Na2Si3P3 (No. 12) was studied in HSE06, where its theoretical smallest valence-to-conduction band separation at the same k-point equals 2.02 eV and its theoretical Eg^SOC equals 1.85 eV. Zn3MnS4 (P3m1) was studied in HSE06, where its theoretical smallest valence-to-conduction band separation at the same k-point equals 3.40 eV. LaZn3As3 (Ama2) was studied in r²SCAN, where its theoretical smallest valence-to-conduction band separation at the same k-point equals 1.02 eV. Within HSE06, HoGdH2I4 (No. 187) (remark: 4f levels left out) is found to have a theoretical smallest valence-to-conduction band separation at the same k-point of 3.83 eV. Within r2SCAN+rVV10, NaBr·2H2O (No. 14) is found to have a theoretical smallest valence-to-conduction band separation at the same k-point of 4.96 eV. Sn2PuKBr8 (No. 10) was studied in r2SCAN+rVV10, where its theoretical smallest valence-to-conduction band separation at the same k-point equals 1.03 eV and its theoretical Eg^SOC equals 0.83 eV. Within HSE06, Fe2IrBr8 (Cm) is found to have a theoretical smallest valence-to-conduction band separation at the same k-point of 1.68 eV and a theoretical Eg^SOC of 1.56 eV. Within r2SCAN+rVV10, CuKCsSb (No. 63) is found to have a theoretical smallest valence-to-conduction band separation at the same k-point of 0.89 eV and a theoretical Eg^SOC of 0.79 eV. AgCeSrSe2S (No. 63) was studied in HSE06, where its theoretical smallest valence-to-conduction band separation at the same k-point equals 2.79 eV. Within PBE0, ferroelectric sodium nitrite is found to have a theoretical smallest valence-to-conduction band separation at the same k-point of 5.50 eV. In experiments on it, the optical gap is 3.14 eV (single crystal, 298 K, approximate, optical absorption edge). VCr2AlS6 (No. 146) was studied in HSE06, where its theoretical smallest valence-to-conduction band separation at the same k-point equals 1.77 eV. GaMnCl5 (No. 15) was studied in r2SCAN+U+rVV10, where its theoretical smallest valence-to-conduction band separation at the same k-point equals 3.77 eV. Within r2SCAN+rVV10, h-holmium manganite (remark: 4f levels left out) is found to have a theoretical smallest valence-to-conduction band separation at the same k-point of 1.00 eV. Experiment gives HoMnO3 (P63cm) an optical gap of 1.35 eV (powder, absorption edge). Within HSE06, quadruple perovskite Mn7LaO12 (No. 12) is found to have a theoretical smallest valence-to-conduction band separation at the same k-point of 0.73 eV. CrAgNaCl6 (No. 5) was studied in HSE06, where its theoretical smallest valence-to-conduction band separation at the same k-point equals 1.45 eV. Within r2SCANh, CaB6 (Pm-3m) is found to have a theoretical smallest valence-to-conduction band separation at the same k-point of 0.38 eV. In experiments on CaB6 (Pm-3m), the band gap is 1.15 eV (cubic hexaboride, single crystal, ARPES combined with RIXS and x-ray absorption). Within HSE06, U2SrS5 (No. 14) is found to have a theoretical smallest valence-to-conduction band separation at the same k-point of 1.67 eV. Within HSE06, ordered Sn0.75Ge0.25S (No. 146) is found to have a theoretical smallest valence-to-conduction band separation at the same k-point of 2.15 eV. Experimentally, Sn0.75Ge0.25S (Pnma) has a smallest direct gap of 1.31 eV (nanostructure, diffuse reflectance). olivine-type ScLiGeO4 was studied in HSE06, where its theoretical smallest valence-to-conduction band separation at the same k-point equals 5.96 eV and its theoretical Eg^SOC equals 5.96 eV. Within HSE06, Cu3VO4 (copper(I) orthovanadate) (No. 121) is found to have a theoretical smallest valence-to-conduction band separation at the same k-point of 2.00 eV and a theoretical Eg^SOC of 1.80 eV. Measurements on it find an optical gap of 1.17 eV (roughly, at an unstated temperature, by diffuse reflectance, on a powder). BeAl6O10 (beryllium hexaaluminate) (No. 14) was studied in vdW-DF-cx, where its theoretical smallest valence-to-conduction band separation at the same k-point equals 5.42 eV. CuCaBaO3 (No. 12) was studied in HSE06, where its theoretical smallest valence-to-conduction band separation at the same k-point equals 3.25 eV. pyrochlore Ru2Hg2O7 was studied in HSE06, where its theoretical smallest valence-to-conduction band separation at the same k-point equals 1.22 eV. Within r2SCAN+U+rVV10, WVCl6 (No. 162) is found to have a theoretical smallest valence-to-conduction band separation at the same k-point of 0.97 eV. Within HSE06, NiEuB3O7 (No. 67) is found to have a theoretical smallest valence-to-conduction band separation at the same k-point of 0.94 eV. Cd2AcLiO4 (No. 63) was studied in HSE06, where its theoretical smallest valence-to-conduction band separation at the same k-point equals 2.81 eV, its theoretical Eg^SOC equals 2.74 eV and its theoretical lowest direct bandgap including spin-orbit interaction equals 2.79 eV. Within HSE06, orthorhombic copper germanium selenide (No. 44) is found to have a theoretical smallest valence-to-conduction band separation at the same k-point of 0.09 eV. Measurements on it find a band gap of 0.78 eV (direct). Within HSE06, CsLiTlBr3 (P21/m) is found to have a theoretical smallest valence-to-conduction band separation at the same k-point of 4.44 eV, a theoretical Eg^SOC of 4.19 eV and a theoretical lowest direct bandgap including spin-orbit interaction of 4.21 eV. V5Fe3O16 (No. 3) was studied in HSE06, where its theoretical smallest valence-to-conduction band separation at the same k-point equals 1.07 eV. Within HSE06, C8H12ClCu (P-1) is found to have a theoretical smallest valence-to-conduction band separation at the same k-point of 5.26 eV and a theoretical Eg^SOC of 5.22 eV. ZnAg2BaF6 (No. 14) was studied in HSE06, where its theoretical smallest valence-to-conduction band separation at the same k-point equals 4.01 eV and its theoretical Eg^SOC equals 3.84 eV. CuC2NH2Br (No. 2) was studied in r2SCAN+rVV10, where its theoretical smallest valence-to-conduction band separation at the same k-point equals 1.29 eV.